First-principles data

- BP (P63/mmc): GGA-PBEsol formation energy from the elements 0.67 eV atom⁻¹ [measured: BP (F-43m): formation enthalpy -115.5 kJ/mol (298 K, fluorine combustion calorimetry)]
- orthorhombic NaY(CO3)2 (sodium yttrium carbonate) (Pmc21): r²SCAN formation energy from the elements -2.27 eV atom⁻¹
- hexagonal Na1 Pd2 (P63/mmc): r²SCAN formation energy from the elements -0.14 eV atom⁻¹
- NaZnAs (F-43m): PET-OMat-S (machine-learned potential) formation energy from the elements -0.29 eV atom⁻¹
- triclinic B2 Li1 Na5 P4 (P-1): r2SCAN+rVV10 formation energy from the elements -0.46 eV atom⁻¹
- orthorhombic As1 Cr1 Te1 (Pca21): GGA-PBE formation energy from the elements -0.14 eV atom⁻¹
- cubic Ca3 Ge1 P1 (Pm-3m): GGA-PBEsol formation energy from the elements -0.59 eV atom⁻¹
- trigonal Al2 Mg1 Pt2 (P-3m1): GGA-PBEsol formation energy from the elements -0.88 eV atom⁻¹